According to r²SCAN, CoSn2 (I4/mcm) has a thermal expansion at 300 K (a) of 17.5 ppm/K, a thermal expansion at 300 K (b) of 17.5 ppm/K and a thermal expansion at 300 K (c) of 15.8 ppm/K.
According to r²SCAN, M'-YTaO4 has a thermal expansion at 300 K (a) of 4.1 ppm/K, a thermal expansion at 300 K (b) of 15.4 ppm/K and a thermal expansion at 300 K (c) of 4.3 ppm/K. Experimentally, YTaO4 (C2/c) has a linear thermal expansion coefficient of 10 10⁻⁶/K (polycrystal, 298 to 1673 K, push-rod dilatometry).
At the r²SCAN level, β-Si3N4 shows a thermal expansion at 300 K (a) of 1.0 ppm/K, a thermal expansion at 300 K (b) of 1.0 ppm/K and a thermal expansion at 300 K (c) of 1.4 ppm/K. In experiments on it, the linear thermal expansion coefficient is 3.23 10⁻⁶/K (β, in the basal plane, 273 to 1273 K) and the linear thermal expansion coefficient is 3.37 10⁻⁶/K (β, hexagonal, along c).
According to r²SCAN, tetragonal Fe3B (I-4) has a thermal expansion at 300 K (a) of 10.1 ppm/K, a thermal expansion at 300 K (b) of 10.1 ppm/K and a thermal expansion at 300 K (c) of 10.0 ppm/K.
According to r²SCAN, intermetallic LaCoAl4 (Pmma, #51) has a thermal expansion at 300 K (a) of 9.9 ppm/K, a thermal expansion at 300 K (b) of 11.1 ppm/K and a thermal expansion at 300 K (c) of 10.8 ppm/K.